Computed values

BiAsTe3 (P21/m) / r2SCAN+SOC (remark: The undoped crystal's own electrons and holes change the coefficient by 10 μV/K or more up to 10¹⁸ per cm³ at 300 K, up to 10²⁰ at 600 K and up to 10²⁰ at 900 K, and the second set's often at heavier doping and lower temperature too. Those values, of which some even have their sign reversed, hang on the gap, and on giving electrons and holes the same relaxation time. r2SCAN usually makes a gap too narrow. HSE06 gives these bands a gap of 0.40 eV) / σ/τ at zero doping and T = 300 K: 0.019 ×10¹⁸ per Ω m s / σ/τ at zero doping and T = 600 K: 0.82 ×10¹⁸ per Ω m s / σ/τ at zero doping and T = 900 K: 3.2 ×10¹⁸ per Ω m s
Fm-3m LiF(100) on Fd-3m Ge(100) / r2SCAN+rVV10 / interface separation energy: 0.329 J m-2 / shortest interatomic distance across the interface: 2.67 Å / interface dipole (ID): -1.17 eV
Sn2IF3 (Cmcm) / r²SCAN / Sn–F nearest-neighbor distance: 2.13 Å / Sn–I nearest-neighbor distance: 3.52 Å
IrPd4Zn5 (P4/mmm) / r²SCAN / Ir–Zn nearest-neighbor distance: 2.59 Å / Pd–Zn nearest-neighbor distance: 2.61 Å
VSbO2 (C2/m) / r2SCAN+U / hyperbolic bandwidth: 2.85 eV / interband ε_2 averaged over 800–2500 nm: 17
amorphous SrO on Ge / dielectric-dependent PBE0 (remark: a learned potential made the glass; this method failed its lab check) / calculated E_g (insulator): 4.125 eV
Cu2HfTe3 (P2_1/m) / HSE06+D3(BJ) / volume: 23.6 Å³/atom [experiment: Cu2HfTe3 (C2/m): volume 24.42 Å³/atom (diffraction)]
mikasaite (ferric sulfate) / r2SCAN+U / elastic modulus c15: 0.8 GPa